When NaTlCrCl4 (#47) is calculated with r2SCAN, the mass density is 3.14 g/cm³, the decomposition energy ΔE_d (compound minus competing phases) is 148 meV/atom and the cohesive energy E_c is 3.10 eV/atom.
We ran optB86b-vdW on (NO2)BF4 (#160) and found that its E_f is -1.78 eV/atom.
When La3IrO7 (Cmcm) is calculated with r2SCAN+rVV10, the largest atom-resolved magnetic moment is 0.81 μB, the saturation magnetisation μ_0M_s is 0.00 T and the FM stabilisation energy against the most favourable competing order is -17 meV per magnetic atom.
When BaSr3NiO5 (#160) is calculated with r2SCAN+U, the magnetic moment per atom is 0.20 μB per atom.
We ran r2SCAN on SrIrN (#123) and found that its spin polarization of the current (negative for minority spin) is 0.0 %, its smallest principal plasma frequency is 1.62 eV, its largest r2SCAN plasma frequency ω_p over all directions is 10.03 eV, its product of bulk resistivity and electron mean free path is 14.2 10⁻¹⁶ Ω m², its best-axis ρλ product is 5.0 10⁻¹⁶ Ω m² and its highest ρλ among the transport axes is 164.0 10⁻¹⁶ Ω m².
When SbF5 (antimony(V) fluoride) (#87) is calculated with HSE06, the theoretical minimum direct energy gap is 6.64 eV.
When Y2Co2I (#194) is calculated with r2SCAN, the average volume per atom is 23.4 Å3/atom.
Experimentally, ZnO (P63mc) has a band gap of 3.37 eV (powder, 10 K, photoluminescence). We ran r2SCAN on rock-salt ZnO (Fm-3m) and found that its theoretical E_gap is 1.57 eV.
When an ultrathin sheet of WSeTe (two layers, turned 180°, Te over W) is calculated with CHGNet 0.3.0+D3(BJ) (machine-learned potential), the binding energy per unit area between the two layers is 0.585 J/m^2.
When Cu2ZrSeS2 (#51) is calculated with r2SCAN, averaged at 300 K, the average effective mass of holes is 0.46 mₑ.
We ran r2SCAN+rVV10 on KSrSb (#62) and found that its theoretical minimum direct energy gap is 1.94 eV.
We ran r2SCAN on δ′-LiAl3 and found that its pressure coefficient of the highest zone-center phonon frequency is 7.83 cm⁻¹ per GPa, its mode Grüneisen parameter of the highest-frequency zone-center phonon is 1.45, its minimum Grüneisen parameter of zone-center modes above 50 cm⁻¹ is 1.45, its bulk modulus K under hydrostatic loading is 70 GPa and its highest Γ-point phonon frequency without LO–TO splitting is 377 1/cm.
We ran r2SCAN+rVV10 on Li2C2O4 (P21/c) and found that its mass density is 2.32 g/cm³, its decomposition energy ΔE_d (compound minus competing phases) is 57 meV/atom and its cohesive energy E_c is 5.50 eV/atom.
We ran r2SCAN+rVV10 on Li3In2I5 (#12) and found that its E_f is -1.00 eV/atom.
When Zr2I3Cl (Pmn21) is calculated with r2SCAN+rVV10, the splitting between the top two valence bands at the VBM is 0.35 eV, the minimum interband spacing to the next-higher band over near-edge electron states is 0.00 eV, the minimum VB1–VB2 splitting over states near the VBM is 0.14 eV and the mean in-plane effective mass of holes m_h* is 1.06 mₑ.
We ran LDA on rock-salt magnesium selenide (#225) (remark: without LO-TO splitting) and found that its highest optical phonon frequency at Γ is 197 1/cm.
When InGeCl3 (#160) is calculated with r2SCAN+rVV10, the magnetic moment per atom is 0.00 μB per atom.
We ran r2SCAN+rVV10 on Ba3LaSbSe3 (P4/mmm) and found that its magnetic moment per atom is 0.00 μB per atom.
We ran r2SCAN on ThOCl (#129) and found that its α_sol (flat surface) is 68 % and its visible light transmittance of a film 20 nm thick is 61 %.
In experiments on TaB2 (P6/mmm), the bulk modulus is 336.3 GPa (AlB2-type hexagonal, powder, equation of state from high-pressure X-ray diffraction). When AlB2-type tantalum diboride is calculated with PET-OMAD-S (machine-learned potential), the compression modulus is 268 GPa.
When Rb2TlLuF6 (#4) is calculated with HSE06, the E_f is -3.18 eV/atom.
When KAuTe (#51) (temperature: 600, doping: 20) is calculated with r2SCAN, the ratio of best-axis to polycrystalline power factor (p-type) is 2.31.
When α-titanium carbosilicide is calculated with r2SCAN, the magnetic moment per atom is 0.00 μB per atom.
We ran r2SCAN+rVV10 on Hf2TeBr6 (C2/m) (no spin) and found that its mass density is 5.58 g/cm³ and its cohesive energy E_c is 4.19 eV/atom.
We ran HSE06@PBE on LiYS2 (#166) (on the lattice of LiYSe2) and found that its theoretical E_gap is 3.34 eV.
When Li2AgYBr6 (#5) is calculated with r2SCAN+rVV10, the E_f is -1.62 eV/atom.
Experimentally, Au (Fm-3m) at ambient pressure has a volume of 16.88 Å³/atom (293 K, diffraction). We ran PET-OMAD-S (machine-learned potential) on Au (gold) (#225) (at 12 GPa) and found that its average volume per atom is 15.9 Å3/atom.
When Rb2WBr6 (#139) is calculated with r2SCAN, the mass density is 4.63 g/cm³ and the cohesive energy E_c is 3.21 eV/atom.
We ran an independent-particle absorption spectrum (r2SCAN, shifted to HSE06's gap) on BaGeN2 (#64) and found that its refractive-index anisotropy at 589 nm is 0.021, its index of refraction at 589 nm is 2.33 and its theoretical absorption onset relative to the band gap is 0.43 eV.
When CuPtO2 (Pmna) is calculated with r2SCAN, the magnetic moment per atom is 0.00 μB per atom.
We ran r2SCAN on La5OsS3Cl (#8) (no spin) and found that its compression modulus is 60 GPa.
When YScCo2Ge4 (#38) (no spin) is calculated with r2SCAN, the E_f is -0.52 eV/atom.